Task: estimate the r²SCAN shifted to the HSE06 gap+SOC result for cubic caesium lead bromide in Pm-3m.
Answer: direct absorption at 589 nm 6.1 per μm and efficiency of an ideal solar cell 0.5 μm thick by direct absorption 23.7 %

Q: What does r2SCAN give for Sc3Co2Si3 in Cmcm?
A: The elongation of the equilibrium shape is 1.17, the flatness of the equilibrium shape is 1.17, the share of the equilibrium shape on its main form of face is 21 %, the mean surface energy of the equilibrium shape is 1.722 J/m², the formation energy of a 5 nm particle is -0.588 eV per atom and the sphericity of the equilibrium shape is 0.94.

Q: What does r²SCAN+rVV10 with HSE06 band edges give for monolayer PtS2 on Ru(11-20) (remark: the sheet didn't stay whole; this method failed a lab check: a barrier's change between two contacts, against spectra)?
A: The electron barrier is 1.925 eV and the hole barrier is 0.725 eV.

Q: What does r²SCAN+rVV10 give for CrGeS<sub>3</sub> in R-3?
A: The elastic constant (C11) is 153 GPa, the elastic constant (C12) is 36.7 GPa, the elastic constant (C13) is 13.6 GPa, the elastic constant (C33) is 39.3 GPa, the elastic constant (C44) is 10.0 GPa and the elastic constant (C14) is 0.0 GPa.

Q: What does AM05 give for L12 CrPt<sub>3</sub>?
A: The magnetic moment is 0.66 μB per atom.
In experiments on it, the saturation moment per atom is 0.63 μB (spontaneous magnetization).

Q: What does r2SCAN give for La3Pd8Au in R3m?
A: The permittivity at 633 nm (ε1) is 4.1 and the permittivity at 633 nm (ε2) is 21.

Q: What does PBEsol give for the (112) surface plane of dizirconium silicide in I4/mcm?
A: The surface energy is 2.23 J/m².

Task: estimate the r²SCAN+SOC result for holes in K<sub>3</sub>(CO<sub>3</sub>)F in R-3c (remark: The holes are so heavy that they may hop rather than move in bands, which the calculation assumes).
Answer: highest power factor over relaxation time (300 K) 4.4 ×10¹⁰ W/(m K² s), highest power factor over relaxation time (600 K) 3.4 ×10¹⁰ W/(m K² s) and highest power factor over relaxation time (900 K) 2.5 ×10¹⁰ W/(m K² s)